Calculated properties

Q: What does r2SCAN+rVV10 give for Ni2TeS2 (P3)?
A: The largest atom-resolved magnetic moment is 0.35 Bohr magnetons, the magnetization is 0.01 T and the absolute spin polarisation at the Fermi level is 21 %.

In the lab, MnO2 (P42/mnm) shows an ordered moment of 2.34 μB (for Mn).
Task: estimate the r2SCAN+U result for MnO₂ (#227).
Answer: largest atom-resolved magnetic moment 2.70 Bohr magnetons and energy of the lowest non-ferromagnetic order relative to the ferromagnetic state 5 meV per magnetic atom

Task: estimate the r²SCAN result for KSrFe4As4 (P4/mmm).
Answer: largest atom-resolved magnetic moment 2.89 Bohr magnetons, magnetization 0.00 T, absolute spin polarisation at the Fermi level 0.00 % and energy of the lowest non-ferromagnetic order relative to the ferromagnetic state -239 meV per magnetic atom

Task: estimate the r2SCAN+U result for LaCu7O12 (Im-3).
Answer: largest atom-resolved magnetic moment 0.84 Bohr magnetons, magnetization 0.00 T and energy of the lowest non-ferromagnetic order relative to the ferromagnetic state -217 meV per magnetic atom

Q: What does r2SCAN+U give for Mn₂Sc₂SiF₆ (#227)?
A: The largest atom-resolved magnetic moment is 4.39 Bohr magnetons, the magnetization is 0.66 T and the energy of the lowest non-ferromagnetic order relative to the ferromagnetic state is 8 meV per magnetic atom.

Task: estimate the r²SCAN result for MnOs (Pm-3m).
Answer: largest atom-resolved magnetic moment 3.26 Bohr magnetons, magnetization 1.31 T, absolute spin polarisation at the Fermi level 81 % and energy of the lowest non-ferromagnetic order relative to the ferromagnetic state 72 meV per magnetic atom

Task: estimate the r2SCAN+U result for Ba3PdV4(PO4)8 (C2) (remark: the magnetic order is undecided).
Answer: largest atom-resolved magnetic moment 1.25 Bohr magnetons, magnetization 0.04 T and energy of the lowest non-ferromagnetic order relative to the ferromagnetic state -11 meV per magnetic atom

Experiment gives Sm2Mn2Co15 (phase not stated) a saturation magnetisation of 1.23 T (300 K, from emu/g using estimated density, 15 kOe maximum field).
Task: estimate the r²SCAN result for Sm₂Mn₂Co₁₅ (#166) (remark: 4f moments left out).
Answer: largest atom-resolved magnetic moment 3.49 Bohr magnetons, magnetization 1.48 T, absolute spin polarisation at the Fermi level 43 % and energy of the lowest non-ferromagnetic order relative to the ferromagnetic state 45 meV per magnetic atom